Computed values

B1 ScSb | GGA-PBE (remark: without LO-TO splitting) | highest Γ-point phonon frequency: 207 cm-1
MnCo2B [Fm-3m] | GGA-PBE | enthalpy of formation: 0.05 eV/atom
BaSrHf2O6 [#44] | r²SCAN+rVV10 | theoretical density: 8.03 g/cc | energy above the lowest-energy combination of other phases: 14 meV atom⁻¹ | cohesive energy E_c: 7.18 eV/atom
Sr9FeO10 [#12] | r²SCAN+U | enthalpy of formation: -2.86 eV/atom
MnAsO4 [#63] | r²SCAN | enthalpy of formation: -1.63 eV/atom
Na2NiMnO4 [#74] | r²SCAN | enthalpy of formation: -1.78 eV/atom
2H-CdI2 [#164], sheet, 3 monolayers | PET-OMAD-S+D3(BJ) (machine-learned potential) | cleavage energy E_cl: 0.38 J m-2
HfTiN2 [#187] | PET-OMAD-S (machine-learned potential) | lowest ω_opt(Γ) (< 0 if imaginary): 184.2 cm-1
ScIrS3 [#148] | r²SCAN | net spin moment: 0.00 μB/atom
naquite (FeSi), pressurized to 4.5 GPa | GGA-PBEsol (remark: doubtful: the gap is so narrow that the bands may be crossed or inverted) | computed band gap: 0.13 eV; vs measured: FeSi (B20, P213) at ambient pressure: band gap = 0.05 eV (at low temperature, approximate)
HfZr3O8 [#121], (001) plane strained biaxially by -2.4% | SevenNet-0 (machine-learned potential) | average volume per atom: 11.2 Å³ per atom
L12 AlCu3 [Pm-3m] | r²SCAN | density of states within about 0.4 eV of the Fermi energy: 0.284 states/eV per atom
BaCS3 [#62] | GGA-PBE | enthalpy of formation: -0.75 eV/atom
NaCa2SbS4 [#42] | r²SCAN | net spin moment: 0.00 μB/atom
LaRh6Si4 [#187] | r²SCAN | theoretical density: 8.89 g/cc | energy above the lowest-energy combination of other phases: -26 meV atom⁻¹ | cohesive energy E_c: 6.05 eV/atom | DOS(E_F): 0.31 per eV per atom
Cs2Np2O7 [#139] | r²SCAN | theoretical density: 6.69 g/cc | cohesive energy E_c: 5.49 eV/atom
SrCuAs [#194] | the RPA on formation and cohesion (on PBEsol's orbitals) | E_coh (RPA): 3.43 eV/atom
LiAgF6 [R-3], (01-12) surface | HSE06, with the vacuum from r²SCAN+rVV10 | surface HSE06 ionization potential: 11.72 eV | surface HSE06 electron affinity: 8.36 eV
Ca2La2Cu4O9 [#12] | HSE | computed E_g (direct): 2.88 eV
8H-SiC [#186] | r²SCAN+D3(BJ) | effective mass of electrons: 0.38 mₑ; vs measured: SiC (α, P63mc): electron mass = 0.6 m_e (averaged effective mass)
wolframite-type FeMoO4, double counting: following, kelvin: 600 | PBEsol+DMFT at 600 K | minimum of the magnetic-ion character at the VBM and at the CBM (DMFT, 0 if gapless or if the gap is set by a wide band): 13 %
LaNi5P3 [Cmcm] | r²SCAN | average volume per atom: 13.4 Å³ per atom; vs measured: volume = 13.62 Å³/atom (diffraction)
Ba6AuInN2 [#11] | r²SCAN | net spin moment: 0.08 μB/atom
YScO3 [#62] | r²SCAN | compression modulus: 178 GPa